DFT results

Calculations on Al$_5$InAsSb$_5$ (P3m1) (biaxial ε$_∥$ = +1.5%, (11$\bar{2}$0) plane) with PBEsol yield a minimum optical phonon frequency ω$_{min}$ at the Γ point (imaginary modes negative) of 30.14 cm^-1. With r2SCAN+rVV10, we obtain for UCs$_4$Se$_5$ (I4) (absolute temperature 300 K) an a-axis κ$_{ph}$ within one 100 nm crystallite of 0.37 W/mK, a phonon thermal conductivity in the b direction inside one 100 nm grain of 0.37 W/mK and a phonon thermal conductivity in the c direction inside one 100 nm grain of 0.59 W/mK. Calculations on MnRaH$_9$ (P6$_3$/mmc) with r²SCAN yield an energy separation between the two highest valence bands of 0.00 eV. With r²SCAN, we obtain for GeSiO4 (C2) a formation energy from the elements of -2.4 eV/atom. With r2SCAN+U, we obtain for PdCdCuO$_4$ (Imma) a formation energy from the elements of -0.9 eV/atom. Calculations on PaEr$_2$K$_2$S$_6$ (C2/m) with r2SCAN+rVV10 yield a conduction-band density-of-states effective mass of 1.7 mₑ, an effective density of states in the conduction band at room temperature of 5.5e+19 per cm³, an energy separation to the next conduction band of the same spin of 0.06 eV, an energy separation to the opposite-spin conduction band minimum of 0.11 eV, a hole DOS effective mass of 11 mₑ and an effective DOS N$_v$ (T = 300 K) of 9.5e+20 per cm³. With r²SCAN, we obtain for Ba$_4$PN (P2/m) a theoretical band-gap energy of 0.0 eV. Calculations on ordered CdTe$_{0.5}$Se$_{0.5}$ (P$\bar{4}$m2) with r2SCAN+rVV10 yield a linear thermal expansion coefficient α$_a$ at room temperature of 4.9 ppm/°C, a b-axis CTE at room temperature of 4.9 ppm/°C and an α$_c$(300 K) of 1.9 ppm/°C. With MS0, we obtain for WNbTa$_4$ (C2/m) a volume per atom of 17 Å3/atom. Calculations on Ti4NbV3Si4 (I-42m) with PBEsol+DMFT yield a largest lasting magnetic moment of any d shell in the paramagnetic regime of 0.191 Bohr magnetons, a highest instantaneous on-site magnetic moment of the d electrons of 1.836 Bohr magnetons and a quasiparticle mass enhancement of 1.227. With r2SCAN+rVV10, we obtain for VPS$_4$ (C2/m) an energy above hull (E$_{hull}$) of 0.0 meV per atom, a cohesive energy E$_c$ of 4.14 eV/atom and a density of 2.83 g/cm³. Calculations on CoFe$_2$ (P$\bar{3}$m1) (biaxial ε$_∥$ = -3%, (0001) plane) with r²SCAN yield a minimum optical phonon frequency ω$_{min}$ at the Γ point (imaginary modes negative) of 229.8 cm^-1. Calculations on holes in SnCuY$_3$S$_7$ (P6$_3$) with r2SCAN+SOC yield a peak τ-scaled power factor σS²/τ at room temperature of 5.5 ×10¹⁰ W/(m K² s), a peak τ-scaled power factor σS²/τ at 600 K of 7.3 ×10¹⁰ W/(m K² s) and a peak τ-scaled power factor σS²/τ at 900 K of 7.1 ×10¹⁰ W/(m K² s). Calculations on WNi2Au (P4/mmm) with HSE12+SOC yield a density of states within about 0.2 eV of the Fermi energy of 0.325 states/eV per atom and a ⟨v$_F$⟩ of 7.024 10⁵ m/s. Calculations on Zr$_3$N$_4$ (Pnma) with r²SCAN yield a volume per atom of 12 Å3/atom. When Zr3N4 (I-43d) is measured, the volume is 10.94 Å³/atom (diffraction). Calculations on a scandium monovacancy (V$_{\mathrm{Sc}}$) in rock salt ScN (Fm$\bar{3}$m) with r2SCAN with HSE06 band edges (remark: further charges may be stable) yield a (+3/-3) defect level above the top of the valence band of 0.12 eV and a (+3/-3) defect level below the bottom of the conduction band of 0.80 eV. Calculations on lithium incorporated on the cadmium sublattice (Li$_{\mathrm{Cd}}$) in CdMg$_2$Se$_3$ (Cc) with DD-RSH-CAM (remark: further charges may be stable) yield a (+1/-1) defect level above the top of the valence band of 0.94 eV and a (+1/-1) defect level below the bottom of the conduction band of 2.73 eV. Calculations on La2Be2GeO7 (P-421m) with r²SCAN yield an energy separation between the two highest valence bands of 0.18 eV. With r²SCAN, we obtain for LaAuO2 (R-3m) a density of 7.88 g/cm³, an E$_{compound}$ − E$_{competing}$ phases of 62 meV per atom and a cohesive energy E$_c$ of 5.63 eV/atom. Calculations on Bi$_2$MgCaRb$_2$ (P$\bar{4}$m2) with r²SCAN yield a lattice parameter a of 5.197 Å and a cell parameter along the c axis of 8.729 Å. With r²SCAN, we obtain for Ga$_2$Ir$_2$CoCrTi$_2$ (P$\bar{4}$m2) a plasma frequency ω$_p$ of 1.00 eV, a √⟨v_F²⟩ of 1.91 ×10⁵ m/s, a ρ·λ of 102 ×10⁻¹⁶ Ω m², a smallest principal plasma frequency of 0.96 eV, a ħω_p (max) of 1.07 eV and a ρ$_{0λ}$ along the best axis of 97.9 ×10⁻¹⁶ Ω m². Calculations on Li2CaSiO4 (I-42m) with Boltzmann equation in r2SCAN yield an off-diagonal fraction κ$_{OD}$/κ$_L$ at room temperature (BTE, r2SCAN) of 4.60 %, a lattice thermal conductivity anisotropy ratio κ$_{max}$/κ$_{min}$ at room temperature (BTE, r2SCAN) of 1.54, a lattice thermal conductivity along the least conductive direction at room temperature (r2SCAN) of 5.83 W/mK, a mean phonon Γ/ω at room temperature (r2SCAN BTE) of 1.70 % and a lattice thermal conductivity (κ$_{xx}$ + κ$_{yy}$ + κ$_{zz}$)/3 at room temperature (r2SCAN, BTE) of 7.93 W/mK. With r²SCAN, we obtain for Sc5Co2IrIn2 (P4/mbm) a magnitude of m$_s$(Co) with SOC of 0.73 Bohr magnetons. Calculations on LiSr$_2$CN$_2$I$_3$ (Fd$\bar{3}$m) with r²SCAN yield a formation energy from the elements of -1.4 eV/atom.